First-principles data

compound	symmetry	case	functional	calculated electronic band gap [eV]	experimental value
Mg6Si4C4O7	P-3m1	-	hybrid DFT (HSE06)	2.76	-
SnZrBr₆	R3̄, No. 148	-	DFT (r2SCAN)	1.96	-
BaCu₂Se₂	Pnma, No. 62	-	DFT (PBEsol)	0.59	band gap 1.63 eV (diffuse reflectance)
GdAl₀.₁₂₅Ti₀.₈₇₅O₃	Pnma, No. 62	disordered solid solution	hybrid DFT (HSE06)	2.11	-
Co₂O₃F	Cmce, No. 64	-	hybrid DFT (HSE06)	0.94	-
C₃₂H₁₆B₂Co₂O₈	P1̄, No. 2	uniaxial strain ε = +2.4% along [100]	hybrid DFT (HSE06)	2.71	-
Gd₄GaSbS₉	Aea2, No. 41	-	hybrid DFT (HSE06)	3.11	band gap 2.41 eV (orthorhombic)
ordered Sn₀.₁Ge₀.₃Si₀.₆	Imm2, No. 44	-	SCAN	0.25	-
MgSi	Pnma	-	hybrid DFT (HSE06)	0.00	-
AgRhSe₂	C2/m, No. 12	-	hybrid DFT (HSE06)	0.74	-
Li₄SrBr₆	Cmcm, No. 63	-	DFT (r2SCAN)	5.04	-
Li₂Fe₂SiO₆	C222, No. 21	-	hybrid DFT (HSE06)	4.47	-